Calculated properties

B2 NiAl (Pm-3m)
functional: RPBE
cell volume per atom: 12.4 Å³/atom
observed: volume = 11.96 Å³/atom (diffraction)

tetragonal lithium tetraiodoaluminate (I-4)
functional: DFT (r2SCAN)
optical dielectric constant calculated with r2SCAN: 3.45

BaW3P3 (P63/m)
functional: DFT (r2SCAN)
current spin polarization (I_maj − I_min)/(I_maj + I_min): 0.0 %
smallest principal value of the plasma frequency tensor: 1.43 eV
highest Drude plasma frequency along any direction: 2.55 eV
ρλ: 30.8 10⁻¹⁶ Ω m²
(ρλ)_min (best transport axis): 18.5 10⁻¹⁶ Ω m²
product of bulk resistivity and mean free path along the least favourable axis: 46.1 10⁻¹⁶ Ω m²

cubic Li4HI3 (Pm-3m)
functional: DFT-PBEsol
calculated energy band gap: 3.32 eV

orthorhombic AgMo (Cmme)
functional: DFT-PBEsol
cell volume per atom: 16.0 Å³/atom

trigonal YAl2Si2 (P-3m1)
functional: DFT (r2SCAN)
electronic DOS in a window of about ±0.2 eV centered on the Fermi energy: 0.303 states/eV per atom

orthorhombic KBa2NPo (Pmc21)
functional: r2SCAN+rVV10
magnetic moment: 0.00 μB/atom

rhombohedral Mn5FeO8 (R-3)
functional: DFT (r2SCAN)
cell volume per atom: 10.9 Å³/atom

ferroselite (iron diselenide), +1% axial strain in the [001] direction
functional: DFT-PBEsol
remark: without LO-TO splitting
highest optical phonon frequency at Γ: 321 1/cm

tetragonal Hf2ZrTiN4 (I-4m2)
functional: SevenNet-l3i5 (machine-learned potential)
cell volume per atom: 11.4 Å³/atom

cubic KBaP (F-43m)
functional: r2SCAN+rVV10
volumetric mass density: 3.14 g/cm^3
E_coh per atom: 3.11 eV per atom

trigonal TaTiMo (P3m1)
functional: DFT (r2SCAN)
wavenumber of the lowest-lying optical phonon at the Brillouin zone centre (negative if imaginary): 162.2 1/cm

rhombohedral HfZrC (R3m), in the unit cell of HfTiC
functional: DFT-PBEsol
ρ(300 K): 14.9 μΩ-cm

trigonal BaPbNi2O6 (P312)
functional: DFT (r2SCAN)
volumetric mass density: 6.24 g/cm^3
decomposition energy (negative if stable): 80 meV atom⁻¹
E_coh per atom: 4.56 eV per atom

orthorhombic uranyl chloride (Pnma)
functional: DFT (r2SCAN)
ΔEf: -2.62 eV per atom
observed: formation enthalpy = -302.9 kcal/mol (298 K)

orthorhombic vanadium monoxide (Pmmn), start: HSE06
functional: spin-polarised G₀W₀@HSE06 (with PBE+U's spin-orbit coupling added)
SOC-corrected G₀W₀ bandgap (HSE06 starting point): 3.30 eV
conduction band edge spin splitting (HSE06+G0W0 with SOC): 0.00 eV
energy of the lowest unoccupied d state above the CBM (G0W0 on HSE06, with SOC): 0.48 eV